{"formula": "RbLaO2", "sg": "#166", "xc": "DFT-PBEsol", "softest optical mode frequency at q = 0 (negative if unstable) [1/cm]": 62.18, "average linear CTE at 300 K [ppm/K]": 13.57, "linear thermal expansivity normal to the c-axis at 300 K [ppm/K]": 9.954, "linear thermal expansivity along c at 300 K [ppm/K]": 20.80, "Grüneisen constant γ at 300 K": 1.450, "CP(T = 300 K) [J/(mol K)]": 92.32}
{"formula": "omega-phase Ti", "xc": "DFT-PBEsol", "softest optical mode frequency at q = 0 (negative if unstable) [1/cm]": 138.1, "average linear CTE at 300 K [ppm/K]": 8.444, "linear thermal expansivity normal to the c-axis at 300 K [ppm/K]": 10.66, "linear thermal expansivity along c at 300 K [ppm/K]": 4.014, "Grüneisen constant γ at 300 K": 1.248, "CP(T = 300 K) [J/(mol K)]": 24.15, "measured": "linear thermal expansion coefficient = 8.36 10⁻⁶/K (polycrystal, 300 K, X-ray diffraction), linear thermal expansion coefficient = 8.44 10⁻⁶/K (polycrystal, in the basal plane, 300 K, X-ray diffraction), linear thermal expansion coefficient = 8.25 10⁻⁶/K (polycrystal, along c, 300 K, X-ray diffraction); Ti (P63/mmc): heat capacity = 25.3 J/(mol K); Ti (hcp, P63/mmc): Grüneisen parameter = 1.2 (293 K)"}
{"formula": "Ge3Si5", "sg": "#115", "xc": "PET-OMAD-S (machine-learned potential)", "softest optical mode frequency at q = 0 (negative if unstable) [1/cm]": 85.91, "average linear CTE at 300 K [ppm/K]": 3.520, "Grüneisen constant γ at 300 K": 0.499, "CP(T = 300 K) [J/(mol K)]": 170.24, "S at 298.15 K [J/(mol K)]": 195.92}
{"formula": "SrCd2As2", "sg": "#164", "xc": "PET-OMAD-S (machine-learned potential)", "softest optical mode frequency at q = 0 (negative if unstable) [1/cm]": 61.01, "average linear CTE at 300 K [ppm/K]": 14.61, "linear thermal expansivity normal to the c-axis at 300 K [ppm/K]": 12.33, "linear thermal expansivity along c at 300 K [ppm/K]": 19.18, "Grüneisen constant γ at 300 K": 1.387, "CP(T = 300 K) [J/(mol K)]": 123.25}
{"formula": "gamma''-NbNi3", "sg": "I4/mmm", "xc": "DFT-PBEsol", "softest optical mode frequency at q = 0 (negative if unstable) [1/cm]": 181.1, "average linear CTE at 300 K [ppm/K]": 9.006, "linear thermal expansivity normal to the c-axis at 300 K [ppm/K]": 7.841, "linear thermal expansivity along c at 300 K [ppm/K]": 11.34, "Grüneisen constant γ at 300 K": 1.925, "CP(T = 300 K) [J/(mol K)]": 95.28}
{"formula": "akimotoite (MgSiO3)", "sg": "R-3", "case": "at 12 GPa", "xc": "DFT-PBEsol", "softest optical mode frequency at q = 0 (negative if unstable) [1/cm]": 309.7, "average linear CTE at 300 K [ppm/K]": 4.764, "Grüneisen constant γ at 300 K": 1.198, "CP(T = 300 K) [J/(mol K)]": 76.30, "S at 298.15 K [J/(mol K)]": 49.535, "measured": "MgSiO3 (R-3) at ambient pressure: linear thermal expansion coefficient = 8.13 10⁻⁶/K (298 to 876 K, X-ray cell volumes), heat capacity = 77 J/(mol K) (300 K, smoothed fit to three published calorimetric data sets); MgSiO3 (akimotoite, R-3) at ambient pressure: standard entropy = 54.013 J/(mol K) (298 K); MgSiO3 (orthorhombic) at ambient pressure: Grüneisen parameter = 0.926 (298 K, from measured expansion, bulk modulus and heat capacity)"}
{"formula": "otavite (CdCO3)", "xc": "PET-OMAD-S (machine-learned potential)", "softest optical mode frequency at q = 0 (negative if unstable) [1/cm]": 89.21, "average linear CTE at 300 K [ppm/K]": 10.27, "Grüneisen constant γ at 300 K": 1.210, "CP(T = 300 K) [J/(mol K)]": 82.25, "S at 298.15 K [J/(mol K)]": 97.90, "measured": "linear thermal expansion coefficient = 19 10⁻⁶/K (along c), heat capacity = 82.4 J/(mol K) (298 K), standard entropy = 25.2 cal/(mol K) (298 K)"}
{"formula": "ScYGaN3", "sg": "#156", "xc": "PET-OMAD-S (machine-learned potential)", "softest optical mode frequency at q = 0 (negative if unstable) [1/cm]": 93.81, "average linear CTE at 300 K [ppm/K]": 11.07, "linear thermal expansivity normal to the c-axis at 300 K [ppm/K]": 11.01, "linear thermal expansivity along c at 300 K [ppm/K]": 11.20, "Grüneisen constant γ at 300 K": 2.160, "CP(T = 300 K) [J/(mol K)]": 122.64}
{"formula": "Heusler AuAgZn2", "xc": "DFT-PBEsol", "softest optical mode frequency at q = 0 (negative if unstable) [1/cm]": 99.71, "average linear CTE at 300 K [ppm/K]": 20.51, "Grüneisen constant γ at 300 K": 3.004, "CP(T = 300 K) [J/(mol K)]": 103.08, "S at 298.15 K [J/(mol K)]": 177.72}
{"formula": "Ca2Ge", "sg": "#225", "xc": "DFT-PBEsol", "softest optical mode frequency at q = 0 (negative if unstable) [1/cm]": 159.9, "average linear CTE at 300 K [ppm/K]": 14.59, "Grüneisen constant γ at 300 K": 1.243, "CP(T = 300 K) [J/(mol K)]": 72.87, "S at 298.15 K [J/(mol K)]": 108.00}
{"formula": "KLaO2", "sg": "#166", "xc": "DFT-PBEsol", "softest optical mode frequency at q = 0 (negative if unstable) [1/cm]": 88.58, "average linear CTE at 300 K [ppm/K]": 14.21, "linear thermal expansivity normal to the c-axis at 300 K [ppm/K]": 9.309, "linear thermal expansivity along c at 300 K [ppm/K]": 24.00, "Grüneisen constant γ at 300 K": 1.407, "CP(T = 300 K) [J/(mol K)]": 91.52}
{"formula": "In4P3As", "sg": "#160", "xc": "PET-OMAD-S (machine-learned potential)", "softest optical mode frequency at q = 0 (negative if unstable) [1/cm]": 38.99, "average linear CTE at 300 K [ppm/K]": 4.553, "Grüneisen constant γ at 300 K": 0.584, "CP(T = 300 K) [J/(mol K)]": 183.84, "S at 298.15 K [J/(mol K)]": 269.12}
{"formula": "ferroelectric LiNbO3", "case": "at 4 GPa", "xc": "DFT-PBEsol", "softest optical mode frequency at q = 0 (negative if unstable) [1/cm]": 157.8, "average linear CTE at 300 K [ppm/K]": 9.548, "Grüneisen constant γ at 300 K": 1.269, "CP(T = 300 K) [J/(mol K)]": 94.35, "S at 298.15 K [J/(mol K)]": 83.35, "measured": "LiNbO3 (R3c) at ambient pressure: linear thermal expansion coefficient = 11.1 10⁻⁶/K (polycrystal, 293 K), heat capacity = 94.5 J/(mol K) (300 K); LiNbO3 (hexagonal, R3c) at ambient pressure: standard entropy = 85.4 J/(mol K) (298 K)"}
{"formula": "hexagonal LiIO3", "xc": "DFT-PBEsol", "softest optical mode frequency at q = 0 (negative if unstable) [1/cm]": 111.1, "average linear CTE at 300 K [ppm/K]": 29.06, "linear thermal expansivity normal to the c-axis at 300 K [ppm/K]": 21.67, "linear thermal expansivity along c at 300 K [ppm/K]": 43.84, "Grüneisen constant γ at 300 K": 1.292, "CP(T = 300 K) [J/(mol K)]": 100.40, "measured": "linear thermal expansion coefficient = 28 10⁻⁶/K (in the basal plane), linear thermal expansion coefficient = 48 10⁻⁶/K (along c, 298 K), heat capacity = 106 J/(mol K) (hexagonal)"}
{"formula": "NaMgAs", "sg": "#129", "xc": "PET-OMAD-S (machine-learned potential)", "softest optical mode frequency at q = 0 (negative if unstable) [1/cm]": 85.53, "average linear CTE at 300 K [ppm/K]": 31.18, "linear thermal expansivity normal to the c-axis at 300 K [ppm/K]": 36.62, "linear thermal expansivity along c at 300 K [ppm/K]": 20.31, "Grüneisen constant γ at 300 K": 1.771, "CP(T = 300 K) [J/(mol K)]": 73.95}
{"formula": "B32 LiCd", "xc": "PET-OMAD-S (machine-learned potential)", "softest optical mode frequency at q = 0 (negative if unstable) [1/cm]": 119.8, "average linear CTE at 300 K [ppm/K]": 26.54, "Grüneisen constant γ at 300 K": 1.560, "CP(T = 300 K) [J/(mol K)]": 47.76, "S at 298.15 K [J/(mol K)]": 69.34, "measured": "linear thermal expansion coefficient = 38 10⁻⁶/K (293 K)"}
{"formula": "chalcopyrite AgGaTe2", "xc": "DFT-PBEsol", "softest optical mode frequency at q = 0 (negative if unstable) [1/cm]": 31.57, "average linear CTE at 300 K [ppm/K]": 6.536, "Grüneisen constant γ at 300 K": 0.717, "CP(T = 300 K) [J/(mol K)]": 96.96, "S at 298.15 K [J/(mol K)]": 177.36, "measured": "linear thermal expansion coefficient = 9.12 10⁻⁶/K (chalcopyrite, 301 K, average over axes, X-ray powder diffraction), standard entropy = 186.8 J/(mol K) (298 K, EMF)"}
{"formula": "HfAu2In", "sg": "Fm-3m", "xc": "PET-OMAD-S (machine-learned potential)", "softest optical mode frequency at q = 0 (negative if unstable) [1/cm]": 85.52, "average linear CTE at 300 K [ppm/K]": 13.65, "Grüneisen constant γ at 300 K": 2.590, "CP(T = 300 K) [J/(mol K)]": 101.12, "S at 298.15 K [J/(mol K)]": 196.00}
{"formula": "C15 TaV2", "xc": "DFT-PBEsol", "softest optical mode frequency at q = 0 (negative if unstable) [1/cm]": 155.7, "average linear CTE at 300 K [ppm/K]": 6.442, "Grüneisen constant γ at 300 K": 1.516, "CP(T = 300 K) [J/(mol K)]": 72.00, "S at 298.15 K [J/(mol K)]": 90.78}
{"formula": "CaMg2Bi2", "sg": "#164", "case": "at 1 GPa", "xc": "PET-OMAD-S (machine-learned potential)", "softest optical mode frequency at q = 0 (negative if unstable) [1/cm]": 60.92, "average linear CTE at 300 K [ppm/K]": 16.06, "linear thermal expansivity normal to the c-axis at 300 K [ppm/K]": 13.79, "linear thermal expansivity along c at 300 K [ppm/K]": 20.61, "Grüneisen constant γ at 300 K": 1.401, "CP(T = 300 K) [J/(mol K)]": 121.55}
{"formula": "W3Ni", "sg": "#221", "xc": "PET-OMAD-S (machine-learned potential)", "softest optical mode frequency at q = 0 (negative if unstable) [1/cm]": 137.3, "average linear CTE at 300 K [ppm/K]": 6.957, "Grüneisen constant γ at 300 K": 1.741, "CP(T = 300 K) [J/(mol K)]": 96.48, "S at 298.15 K [J/(mol K)]": 144.44}
{"formula": "AuInO2", "sg": "#194", "xc": "PET-OMAD-S (machine-learned potential)", "softest optical mode frequency at q = 0 (negative if unstable) [1/cm]": 40.95, "average linear CTE at 300 K [ppm/K]": 5.548, "linear thermal expansivity normal to the c-axis at 300 K [ppm/K]": 6.614, "linear thermal expansivity along c at 300 K [ppm/K]": 3.415, "Grüneisen constant γ at 300 K": 0.890, "CP(T = 300 K) [J/(mol K)]": 82.28}
{"formula": "SrMg2Sb2", "sg": "#164", "xc": "DFT-PBEsol", "softest optical mode frequency at q = 0 (negative if unstable) [1/cm]": 74.69, "average linear CTE at 300 K [ppm/K]": 13.80, "linear thermal expansivity normal to the c-axis at 300 K [ppm/K]": 11.94, "linear thermal expansivity along c at 300 K [ppm/K]": 17.51, "Grüneisen constant γ at 300 K": 1.265, "CP(T = 300 K) [J/(mol K)]": 120.75}
{"formula": "monoclinic Ga2S3", "sg": "#9", "xc": "DFT-PBEsol", "softest optical mode frequency at q = 0 (negative if unstable) [1/cm]": 67.97, "average linear CTE at 300 K [ppm/K]": 9.534, "Grüneisen constant γ at 300 K": 0.567, "CP(T = 300 K) [J/(mol K)]": 111.70, "S at 298.15 K [J/(mol K)]": 143.85, "measured": "heat capacity = 25 cal/(mol K) (298 K), standard entropy = 142.3 J/(mol K) (298 K)"}
{"formula": "MoP", "sg": "#187", "case": "at 2 GPa", "xc": "PET-OMAD-S (machine-learned potential)", "softest optical mode frequency at q = 0 (negative if unstable) [1/cm]": 402.6, "average linear CTE at 300 K [ppm/K]": 6.188, "linear thermal expansivity normal to the c-axis at 300 K [ppm/K]": 8.323, "linear thermal expansivity along c at 300 K [ppm/K]": 1.917, "Grüneisen constant γ at 300 K": 1.635, "CP(T = 300 K) [J/(mol K)]": 42.44}
{"formula": "Ni4GeSi3", "sg": "#146", "xc": "DFT-PBEsol", "softest optical mode frequency at q = 0 (negative if unstable) [1/cm]": 106.3, "average linear CTE at 300 K [ppm/K]": 13.59, "Grüneisen constant γ at 300 K": 2.282, "CP(T = 300 K) [J/(mol K)]": 188.56, "S at 298.15 K [J/(mol K)]": 225.84}
{"formula": "SrAg2Ge2", "sg": "#139", "xc": "DFT-PBEsol", "softest optical mode frequency at q = 0 (negative if unstable) [1/cm]": 60.16, "average linear CTE at 300 K [ppm/K]": 17.52, "Grüneisen constant γ at 300 K": 1.956, "CP(T = 300 K) [J/(mol K)]": 125.60, "S at 298.15 K [J/(mol K)]": 207.95}
{"formula": "alpha-Hf", "case": "at 6 GPa", "xc": "DFT-PBEsol", "softest optical mode frequency at q = 0 (negative if unstable) [1/cm]": 77.03, "average linear CTE at 300 K [ppm/K]": 4.954, "Grüneisen constant γ at 300 K": 0.992, "CP(T = 300 K) [J/(mol K)]": 25.04, "S at 298.15 K [J/(mol K)]": 43.68, "measured": "Hf (P63/mmc) at ambient pressure: Grüneisen parameter = 1; Hf (hcp, P63/mmc) at ambient pressure: linear thermal expansion coefficient = 6 10⁻⁶/K (273 to 373 K); Hf (hexagonal, P63/mmc) at ambient pressure: heat capacity = 6.15 cal/(mol K) (298 K), standard entropy = 10.41 cal/(mol K) (298 K)"}
{"formula": "NaYS2", "sg": "#166", "xc": "DFT-PBEsol", "softest optical mode frequency at q = 0 (negative if unstable) [1/cm]": 127.7, "average linear CTE at 300 K [ppm/K]": 17.05, "linear thermal expansivity normal to the c-axis at 300 K [ppm/K]": 12.45, "linear thermal expansivity along c at 300 K [ppm/K]": 26.26, "Grüneisen constant γ at 300 K": 1.388, "CP(T = 300 K) [J/(mol K)]": 94.76}
{"formula": "hcp Tc", "sg": "P63/mmc", "xc": "DFT-PBEsol", "softest optical mode frequency at q = 0 (negative if unstable) [1/cm]": 51.61, "average linear CTE at 300 K [ppm/K]": 7.030, "linear thermal expansivity normal to the c-axis at 300 K [ppm/K]": 7.377, "linear thermal expansivity along c at 300 K [ppm/K]": 6.336, "Grüneisen constant γ at 300 K": 2.415, "CP(T = 300 K) [J/(mol K)]": 24.65, "measured": "linear thermal expansion coefficient = 8.1 10⁻⁶/K (300 K, average over crystal axes), linear thermal expansion coefficient = 7 10⁻⁶/K (hcp, 293 K), linear thermal expansion coefficient = 7.06 10⁻⁶/K (hcp, along c), heat capacity = 24 J/(mol K) (298 K)"}
{"formula": "Al2NP", "sg": "#156", "xc": "DFT-PBEsol", "softest optical mode frequency at q = 0 (negative if unstable) [1/cm]": 145.5, "average linear CTE at 300 K [ppm/K]": 4.618, "Grüneisen constant γ at 300 K": 0.762, "CP(T = 300 K) [J/(mol K)]": 76.16, "S at 298.15 K [J/(mol K)]": 69.32}
{"formula": "cubic ZrAl3", "xc": "PET-OMAD-S (machine-learned potential)", "softest optical mode frequency at q = 0 (negative if unstable) [1/cm]": 205.3, "average linear CTE at 300 K [ppm/K]": 14.47, "Grüneisen constant γ at 300 K": 1.870, "CP(T = 300 K) [J/(mol K)]": 92.28, "S at 298.15 K [J/(mol K)]": 104.04, "measured": "ZrAl3 (tetragonal, I4/mmm): linear thermal expansion coefficient = 12.1 10⁻⁶/K"}